Simulation summary

Formula  Space group  System  measured  Functional  Remark  Result
gadolinium iridium iodide Gd6IrI10  P-1, #2  -  -  r2SCAN+rVV10  -  energy above hull 0.0 meV/atom; cohesive energy 4.28 eV/atom; density 6.25 g/cm³; formation energy with spin-orbit coupling -1.452 eV/atom
strontium gallium oxide SrGa2O4  P21/c, #14  H_i defect  -  r2SCAN with HSE06 band edges  -  transition level above valence band (+1/-1) 4.06 eV; transition level below conduction band (+1/-1) 0.87 eV
CuCaSF  P4/nmm, #129  Ca_Cu defect, growth conditions giving the lowest defect formation energy  -  r2SCAN with HSE06 band edges  -  formation energy with Fermi level in mid gap 3.65 eV
strontium gold selenide SrAu2Se2  I41/amd, #141  (110) surface plane  -  DFT-r2SCAN  may be polar  surface energy 0.79 J/m²
Ba3B2N4  P212121, #19  -  -  DFT-r2SCAN  -  highest phonon frequency 1749 cm-1; highest longitudinal phonon frequency at gamma 1749 cm-1; mean phonon frequency 404 cm-1; Debye temperature of the mean phonon frequency 774 K; widest phonon gap 624 cm-1; zero point energy 75.0 meV/atom
ScMnRhPd  F-43m  -  -  DFT-r2SCAN  -  mean Bader charge (Sc) 1.61 e; mean Bader charge (Mn) 0.68 e; mean Bader charge (Rh) -1.22 e; mean Bader charge (Pd) -1.07 e
potassium mercury bromide KHgBr3  Pm-3m, #221  -  -  PET-MAD-S 1.6 (machine-learned potential)  -  bulk modulus 28 GPa
D022 TaPd3  I4/mmm  -  -  DFT-r2SCAN  -  states at the Fermi level per eV per atom of its element (Ta 5d) 0.62; states at the Fermi level per eV per atom of its element (Pd 4d) 0.12
C2H5N3NaO4PS  P-1  -  -  r2SCAN+rVV10  -  elastic constant (C24) 2.7 GPa; elastic constant (C25) 2.1 GPa; elastic constant (C26) -7.3 GPa; elastic constant (C34) 7.7 GPa; elastic constant (C35) 3.9 GPa; elastic constant (C36) 1.7 GPa
AlPSe3S  P1, #1  at a temperature of 600 K  -  r2SCAN+rVV10  -  lattice thermal conductivity (a) 1.9 W/(m K); lattice thermal conductivity (b) 1.9 W/(m K); lattice thermal conductivity (c) 2.2 W/(m K)
Ba-Zn-Bi compound Ba3Zn3Bi4  Pnma, #62  -  -  DFT-r2SCAN  -  energy of formation -0.65 eV per atom
Ca-Ag-In compound Ca3Ag2In9  Immm, #71  -  -  DFT-r2SCAN  -  elastic constant (C11) 87.2 GPa; elastic constant (C12) 52.6 GPa; elastic constant (C13) 25.4 GPa; elastic constant (C22) 73.8 GPa; elastic constant (C23) 29.4 GPa; elastic constant (C33) 84.4 GPa
Sr-Sn-Bi compound Sr4SnBi  P4/mmm, #123  -  -  DFT-r2SCAN  -  field gradient Vzz (Bi) -0.57 ×10²¹ V/m²; field gradient's asymmetry (Bi) 0.00; quadrupole coupling size (Bi) 5.86 MHz; highest NQR line (Bi) 0.976 MHz
rubidium lithium lead oxide Rb2Li14Pb3O14  Immm, #71  -  -  DFT-r2SCAN  -  electron Frohlich coupling 2.51; electron polaron binding 142 meV; electron polaron mass 0.96 m_e; mean longitudinal polar phonon 55 meV
GaIn3Se2S2  R3m, #160  P = 4.5 GPa  -  rVV10  without LO-TO splitting  top optical phonon 295 cm⁻¹
indium telluride InTe  R3m, #160  -  -  HSE06 + spin-orbit coupling  -  undoped carriers of each sign (600 K) 3.3e+15 per cm³; undoped carriers of each sign (900 K) 1.3e+17 per cm³
Cu2AgSbS4  I-42m, #121  -  -  r2SCAN+rVV10  -  shear modulus 20 GPa; Young's modulus 56 GPa
Mg-In-Sn compound Mg6In5Sn  Cmmm, #65  -  -  DFT-r2SCAN  -  plasma frequency 7.94 eV; rms Fermi velocity 12.4 ×10⁵ m/s; resistivity times mean free path 10.3 ×10⁻¹⁶ Ω m²; lowest plasma frequency 7.67 eV; highest plasma frequency 8.28 eV; resistivity times mean free path along best axis 9.74 ×10⁻¹⁶ Ω m²
alpha-V2C  -  -  V2C (phase not stated): density 5.75 g/cm³ (specific gravity)  DFT-r2SCAN  -  density 5.84 g/cm³; energy above competing phases 9 meV/atom; cohesive energy 6.20 eV/atom; states at Fermi level 0.46 per eV per atom
ordered Sr0.5Ca0.5Au3  Pm-3, #200  -  -  DFT-r2SCAN  -  states at Fermi level with spin-orbit coupling 0.31 per eV per atom
calcium palladium arsenide CaPd2As2  I4/mmm, #139  -  -  DFT-r2SCAN  -  elastic constant (C11) 143 GPa; elastic constant (C12) 58.3 GPa; elastic constant (C13) 82.8 GPa; elastic constant (C33) 152 GPa; elastic constant (C44) 34.9 GPa; elastic constant (C66) 17.7 GPa
Mn2O3  Ia-3  neutral Mn vacancy (site 1 of 2), 40-atom cell  Mn2O3 (Ia-3): band gap 1.4 eV (film, optical absorptance)  DFT-HSE06  -  calculated widest gap near the Fermi level 1.694 eV; calculated gap between filled and empty levels 1.694 eV; net spin moment of the cell 57 μB; largest spin moment on one atom 3.837 μB
AlGa3As3Sb  Cm, #8  -  -  DFT-r2SCAN  -  onset of strong absorption (10 per μm) 2.105 eV; reflectance at 589 nm 37.88 %; refractive index at 589 nm 4.146; extinction coefficient at 589 nm 0.467; refractive index at 193 nm 1.174; extinction coefficient at 193 nm 2.635
calcium bismuth oxide CaBi2O4  C2/m, #12  (001) surface plane, 12.2 Å thick film  -  DFT-r2SCAN  -  surface energy 0.26 J/m²
Ti-Cr-Mn compound TiCr6Mn2  C2/m, #12  -  -  DFT-r2SCAN  -  states at the Fermi level per eV per atom of its element (Ti 3d) 0.50; states at the Fermi level per eV per atom of its element (Cr 3d) 0.30; states at the Fermi level per eV per atom of its element (Mn 3d) 0.41
V-Au compound VAu2  C2/m, #12  -  -  PET-OMAD-S (machine-learned potential)  -  energy of formation -0.04 eV per atom
Mg2Ba2GeSi  P4mm, #99  -  -  DFT-r2SCAN  -  resistivity times mean free path along worst axis 285 ×10⁻¹⁶ Ω m²
CdCsIBr2  P21/m, #11  -  -  DFT-HSE06  -  calculated band gap 4.00 eV
Ca3SbBO3  P63/mmc, #194  V_Sb defect  -  r2SCAN, against HSE06's band edges  -  defect's donor level, below the conduction-band bottom 0.62 eV; defect's acceptor level, above the valence-band top 2.72 eV; defect's deepest level, from the nearer band edge 0.82 eV
Ag-Zn-Ga compound Ag6ZnGa2  C2/m, #12  -  -  DFT-r2SCAN  -  interband ε2 (3 eV) 7.6; interband ε2 (5 eV) 3.6
C12H12Cl4Cu2N6  C2/c, #15  -  -  r2SCAN+rVV10  -  hole mass (at 2° from a) 5.9 m_e; hole mass (at 2° from the normal to the ab plane) 16 m_e; hole mass (along b) 22 m_e
SnScSbTe4  R3m, #160  -  -  r2SCAN+rVV10  -  volume 31.3 Å³ per atom